Calculated properties

According to HSE06 hybrid DFT, strontium magnesium zinc nitride (SrMgZnN$_2$) (space group P-3m1, no. 164) has a calculated least direct gap of 2.00 eV.
According to HSE06 hybrid DFT, ordered CdGe$_{0.5}$Si$_{0.5}$P$_2$ (space group I-4, no. 82) has a calculated least direct gap of 2.09 eV, a density of 4.27 g/cm³ and an energy above competing phases of 0 meV/atom.
According to HSE06 hybrid DFT, Ni(ClO$_4$)$_2$ (space group R-3, no. 148) has a calculated least direct gap of 5.66 eV.
According to HSE06 hybrid DFT, C$_{15}$H$_{14}$FNO$_4$ (space group Pc, no. 7) has a calculated least direct gap of 5.11 eV and a calculated band gap with spin-orbit coupling of 5.11 eV.
According to HSE06 hybrid DFT, RbCuAsCl$_6$ (space group C2, no. 5) has a calculated least direct gap of 2.20 eV.
Measurements on Cd2P2Se6 (rhombohedral, R-3) find a band gap of 2.28 eV. According to HSE06 hybrid DFT, Cd$_2$P$_2$Se$_6$ (space group C2/m, no. 12) has a calculated least direct gap of 2.49 eV and a calculated band gap with spin-orbit coupling of 2.05 eV.
According to HSE06 hybrid DFT, Bi3TaO7 (space group P-1) has a calculated least direct gap of 3.93 eV, a calculated band gap with spin-orbit coupling of 3.36 eV and a calculated least direct gap with spin-orbit coupling of 3.41 eV.
At the HSE06 hybrid DFT level, strontium ruthenium oxide (SrRuO$_3$) (space group Cm, no. 8) shows a calculated least direct gap of 1.28 eV.
At the HSE06 hybrid DFT level, Cs2PdBr4Cl2 (space group I4/mmm) shows a calculated least direct gap of 1.55 eV and a calculated band gap with spin-orbit coupling of 1.34 eV.
According to HSE06 hybrid DFT, Na$_3$Ir(NO$_2$)$_6$ (space group R-3m, no. 166) has a calculated least direct gap of 4.42 eV, a calculated band gap with spin-orbit coupling of 4.35 eV and a calculated least direct gap with spin-orbit coupling of 4.35 eV.
At the HSE06 hybrid DFT level, BaZn$_2$(PO$_4$)$_2$ (space group R-3, no. 148) shows a calculated least direct gap of 6.13 eV and a calculated band gap with spin-orbit coupling of 6.12 eV.
According to HSE06 hybrid DFT, LaBi$_3$Ge$_3$Se$_9$S$_3$ (space group R3c, no. 161) has a calculated least direct gap of 1.94 eV.
According to HSE06 hybrid DFT, calcium copper arsenide (CaCuAs) (space group P6$_3$/mmc, no. 194) has a calculated least direct gap of 1.21 eV.
As measured, Ag2In2SiSe6 (Cc) has an optical gap of 1.68 eV (single crystal, 300 K) and an optical gap of 1.72 eV (single crystal, 200 K). At the HSE06 hybrid DFT level, Ag$_2$In$_2$SiSe$_6$ (space group Cc, no. 9) shows a calculated least direct gap of 1.42 eV and a calculated band gap with spin-orbit coupling of 1.41 eV.
When FeCr2O4 (Fddd) is measured, the band gap is 2.5 eV (single crystal, 10 K, optical conductivity onset from reflectivity). At the r²SCAN0 level, chromite (FeCr$_2$O$_4$) shows a calculated least direct gap of 4.31 eV.
According to HSE06 hybrid DFT, BiCrO$_4$F (space group C2/m, no. 12) has a calculated least direct gap of 3.60 eV, a calculated band gap with spin-orbit coupling of 3.27 eV and a calculated least direct gap with spin-orbit coupling of 3.49 eV.
According to GW (G0W0@r²SCAN), lithium magnesium aluminum fluoride (LiMgAlF$_6$) (space group P321, no. 150) has a calculated least direct gap of 13.58 eV, a quasiparticle weight at valence top of 0.84 and a quasiparticle weight at conduction bottom of 0.90.
According to HSE06 hybrid DFT, Y$_2$CBr$_2$ (space group P-3m1, no. 164) has a calculated least direct gap of 1.65 eV and a calculated band gap with spin-orbit coupling of 1.50 eV.
At the r2SCAN meta-GGA level, CsAg (space group Fm-3m) shows a calculated least direct gap of 1.24 eV.
At the GW (G0W0@r²SCAN) level, BeCN$_2$ (space group I-42d, no. 122) shows a calculated least direct gap of 7.32 eV, a quasiparticle weight at valence top of 0.81 and a quasiparticle weight at conduction bottom of 0.83.
According to r²SCAN+rVV10, Cu2SiTe3 (space group Cc) has a calculated least direct gap of 0.52 eV and a calculated band gap with spin-orbit coupling of 0.25 eV.
According to HSE06 hybrid DFT, BaCaLaBiO$_6$ (space group P4$_2$/nnm, no. 134) has a calculated least direct gap of 3.93 eV, a calculated band gap with spin-orbit coupling of 3.86 eV and a calculated least direct gap with spin-orbit coupling of 3.94 eV.
According to HSE06 hybrid DFT, Sr$_2$Al$_2$GeO$_7$ (space group P2$_1$, no. 4) has a calculated least direct gap of 5.57 eV and a calculated band gap with spin-orbit coupling of 5.37 eV.
At the HSE06 hybrid DFT level, indium tin vanadium bromide (InSnVBr$_6$) (space group P312, no. 149) shows a calculated least direct gap of 0.69 eV.
According to r2SCAN meta-GGA, Ba$_2$TiGe$_2$O$_8$ (space group P4bm, no. 100) has a calculated least direct gap of 4.56 eV.
At the HSE06 hybrid DFT level, C13H16N4O5 (space group Cc) shows a calculated least direct gap of 3.95 eV and a calculated band gap with spin-orbit coupling of 3.95 eV.
At the HSE06 hybrid DFT level, NaMn(SeO$_4$)$_2$ (space group C2/m, no. 12) shows a calculated least direct gap of 2.95 eV.
According to HSE06 hybrid DFT, CaCoNpO6 (space group P-31c, trigonal) has a calculated least direct gap of 2.54 eV, a calculated band gap with spin-orbit coupling of 2.21 eV and a calculated least direct gap with spin-orbit coupling of 2.21 eV.
At the GW (G0W0@r²SCAN) level, V$_3$O$_3$(PO$_4$) (space group R3m, no. 160) shows a calculated least direct gap of 1.70 eV, a calculated band gap with spin-orbit coupling of 1.60 eV, a distance between the two spins' valence tops of 3.83 eV, a distance between the two spins' conduction bottoms of 0.99 eV, a quasiparticle weight at valence top of 0.64 and a quasiparticle weight at conduction bottom of 0.64.
At the r²SCANh level, sodium tantalum oxide (NaTa$_3$O$_6$) (space group Immm, no. 71) shows a calculated least direct gap of 0.88 eV, a density of 9.35 g/cm³ and an energy above competing phases of -19 meV/atom.
According to HSE06 hybrid DFT, C8H11N3O4 (space group P21) has a calculated least direct gap of 4.03 eV and a calculated band gap with spin-orbit coupling of 3.93 eV.
According to HSE06 hybrid DFT, BaHgZnF6 (space group P312) has a calculated least direct gap of 5.10 eV, a calculated band gap with spin-orbit coupling of 4.87 eV and a calculated least direct gap with spin-orbit coupling of 4.97 eV.